First-principles data

With r2SCAN + SOC, we obtain for C9H9Br2CuN2 (C2/m) (remark: The undoped crystal's own electrons and holes change the coefficient by 10 μV/K or more up to 10¹⁹ per cm³ at 300 K, up to 10²¹ at 600 K and up to 10²¹ at 900 K, and the second set's often at heavier doping and lower temperature too. Those values, of which some even have their sign reversed, hang on the gap, and on giving electrons and holes the same relaxation time. r2SCAN usually makes a gap too narrow. HSE06 gives these bands a gap of 1.19 eV; The holes are so heavy that they may hop rather than move in bands, which the calculation assumes) a ni(300 K) of 2e+18 cm⁻³, a ni(600 K) of 8.3e+19 cm⁻³ and a ni(900 K) of 3.1e+20 cm⁻³.
With r2SCAN meta-GGA, we obtain for rhombohedral Cd1 O6 Rb2 Se2 (R-3m, no. 166) a shear modulus of 22.5 GPa, a modulus of elasticity in tension of 58.5 GPa, a Poisson's ratio of 0.30, a mass per unit volume of 4.73 g/cc, a bulk modulus of elasticity of 47.3 GPa and a Ranganathan–Ostoja-Starzewski anisotropy index of 0.89.
Calculations on the Mg(Y) defect in monoclinic F5 Sr1 Y1 (C2/c, no. 15) (defect formation energy minimized over growth conditions) with r2SCAN with HSE06 band edges (remark: further charges may be stable) yield a defect formation energy at the valence band maximum (q = 0) of 2.21 eV and a defect formation energy at the valence band maximum (q = -1) of 3.98 eV.
Calculations on monoclinic F1 H3 K1 O4 P1 (P2_1/c, no. 14) with r2SCAN meta-GGA yield a shortest H–O bond length of 1.00 Å, a shortest H–F bond length of 1.03 Å, a shortest P–O bond length of 1.51 Å and a shortest K–F bond length of 2.64 Å.
Calculations on the H(i) defect in orthorhombic Ag2 Ca3 Ga9 (Immm, no. 71) with OFR2 yield a H-induced change in net cell magnetic moment (one atom added) of 0.00 μ_B.
With HSE06 hybrid DFT, we obtain for tetragonal K1 O3 (I4/mcm, no. 140) a highest O on-site moment magnitude within atom-centered spheres of 0.31 μ_B.
Calculations on monoclinic Ru1 Ta1 W2 (C2/m, no. 12) with r2SCAN meta-GGA yield an average distance from the Ru site to its 8 nearest neighbors of 2.737 Å.
Calculations on the Zn(Al) defect in tetragonal Al1 Ti3 (I4/mmm, no. 139) (1 of 9 replaced) with HSE06 hybrid DFT yield a near-Fermi-level density of states (DOS, window half-width ≈ 0.4 eV) of 0.663 states/eV per atom.
With r2SCAN+rVV10, we obtain for monoclinic Pd1 Te6 V2 (C2/m, no. 12) an average net Bader charge per Pd atom of -0.17 e, an average net Bader charge per V atom of 1.11 e and an average net Bader charge per Te atom of -0.34 e.
Calculations on tetragonal Ge1 Hf4 Zn1 (P4/mcc, no. 124) with r2SCAN meta-GGA yield a 4p orbital population per Ge atom (occupied states) of 3.1 and a band center ε_4p − EF of occupied Ge states of -3.26 eV.
With RS-DDH, we obtain for tetragonal Cu1 F1 Se1 Sr1 (P4/nmm, no. 129) (+1.5% biaxial strain in (001), no Poisson relaxation) a calculated minimum direct band gap of 2.446 eV and a median photon energy of the optical transitions of 7.042 eV. Measurements on Cu1 F1 Se1 Sr1 (P4/nmm) find an optical gap of 2.8 eV (at an unstated temperature, by optical transmission, on a film).
With r2SCAN+rVV10, we obtain for a-Al0.56Hf0.44O1.72 (remark: a learned potential made the glass; this method failed its lab check; its conductivities tend to be low) a κAF at 100 K of 0.385 W/(m·K), a κAF at 150 K of 0.582 W/(m·K), a κAF at 200 K of 0.740 W/(m·K), a κAF at 250 K of 0.860 W/(m·K), a κAF at 400 K of 1.06 W/(m·K) and a κAF at 500 K of 1.13 W/(m·K).